Calculated properties

Compound	Space group	Method	Lattice vibrational entropy at 50 K [J/(mol K)]	Lattice vibrational entropy at 100 K [J/(mol K)]	Lattice vibrational entropy at 200 K [J/(mol K)]	Lattice vibrational entropy at 298 K [J/(mol K)]	Lattice vibrational entropy at 600 K [J/(mol K)]	Lattice vibrational entropy at 1000 K [J/(mol K)]	experiment
KNdPdO3	C2/m	r2SCAN	12.6	45.0	106.8	154.2	249.6	324.0	-
K4PtAs2	R-3m	r2SCAN+rVV10	63.0	146.3	253.4	320.6	441.0	529.2	-
Cr5B3	I4/mcm	r2SCAN	1.6	17.6	71.2	123.2	240.8	336.8	standard entropy 137.7 J/(mol K) (tetragonal, 298 K)
chalcopyrite copper gallium sulfide (CuGaS2)	I-42d	r2SCAN	12.0	37.2	83.2	116.8	182.8	232.8	-
BaCO3	C2/c	r2SCAN	14.5	42.5	85.5	116.5	182.0	239.0	BaCO3 (Pnma): standard entropy 112.1 J/(mol K) (298 K)
pyrochlore praseodymium stannate (Pr2Sn2O7)	-	r2SCAN	15	57	148	228	395	529	-
trirutile-type lithium hexafluorogermanate (Li2GeF6)	-	r2SCAN	9.0	37.8	110.7	174.6	312.3	423.0	-
orthorhombic intermetallic CaYRh2Zn	Imm2	r2SCAN	23.0	71.5	144.0	191.0	276.5	339.5	-
AuIrS2	R-3m	r2SCAN	18.4	43.6	86.0	118.8	183.2	233.2	-
tetragonal hafnium silicide (Hf5Si4)	P4_12_12	r2SCAN	23.4	82.8	188.1	264.6	412.2	525.6	-
spinel cadmium indium sulfide (CdIn2S4)	-	r2SCAN	28.7	79.8	167.3	228.9	345.8	434.0	standard entropy 242.1 J/(mol K) (spinel, 298 K, heat capacity integration)
monoclinic sodium copper fluoride (NaCu3F7)	C2/c	r2SCAN	25	86	201	288	465	602	-
monoclinic tin selenide (Sn5Se4)	P2_1/c	r2SCAN+rVV10	88.2	192.6	330.3	415.8	570.6	684.9	-
orthorhombic calcium gallium aluminum oxide (Ca2GaAlO5)	Ima2	r2SCAN	6.3	30.6	97.2	157.5	291.6	400.5	-
orthorhombic IrSbS	Pca2_1	r2SCAN	5.7	23.4	58.5	84.3	133.8	171.3	-
orthorhombic osmium hexafluoride (OsF6)	Pnma	r2SCAN+rVV10	30.1	70.0	138.6	190.4	297.5	382.9	OsF6 (cubic, Im-3m): standard entropy 58.8 cal/(mol K) (298 K)
monoclinic barium tetrachloroaluminate (BaAl2Cl8)	P2/c	r2SCAN+rVV10	79	175	312	407	587	725	-
BaNi3FeO8	C2/m	r2SCAN+U	18	53	138	220	410	566	-
TlH2PO3	Pna21	r2SCAN	35.7	72.8	122.5	158.9	240.8	313.6	-
orthorhombic barium gadolinium copper selenide (BaGdCuSe3)	Cmcm	r2SCAN+rVV10	36.0	99.6	189.6	246.0	349.2	425.4	-
chalcopyrite cadmium tin arsenide (CdSnAs2)	-	r2SCAN+rVV10	27.6	64.8	120.8	158.0	226.0	276.4	standard entropy 173.3 J/(mol K)
trigonal GeAsTe3	P-31m	r2SCAN+rVV10	44.5	101.5	177.0	224.0	310.0	373.0	-
monoclinic ordered AgIn0.5Ga0.5TeSe	C2	r2SCAN+rVV10	38.8	82.0	141.2	178.8	247.2	298.0	-
hexagonal Ba4OBr6	P6_3mc	r2SCAN+rVV10	98	229	397	502	690	829	-
beta-lithium orthotantalate (Li3TaO4)	-	r2SCAN	6.4	25.6	82.4	135.2	253.6	350.4	-
Sr2YSbO6	P21/c	r2SCAN	16	61	152	226	380	503	-
cubic zinc cobalt telluride (ZnCo2Te4)	Fd-3m	r2SCAN	25.9	84.7	180.6	245.0	363.3	451.5	-
rhombohedral Bi2Ge2Te5	R3m	r2SCAN+rVV10	86.4	199.8	342.0	428.4	584.1	698.4	Bi2Ge2Te5 (P-3m1): standard entropy 453.5 J/(mol K) (polycrystal, 298 K, EMF of concentration cells)
rhombohedral cobalt gold sulfide (CoAuS2)	R-3m	r2SCAN	16.4	38.0	78.0	110.0	174.4	224.0	-
monoclinic calcium lanthanum gallium sulfide (CaLaGa3S7)	P2_1	r2SCAN	44	127	270	373	571	721	-
rhombohedral barium magnesium iridium oxide (Ba3MgIrO6)	R-3c	r2SCAN	24	82	191	277	451	587	-
tetragonal Sr2CuO2I2	I4/mmm	r2SCAN+rVV10	30.1	86.8	175.0	236.6	352.8	441.0	-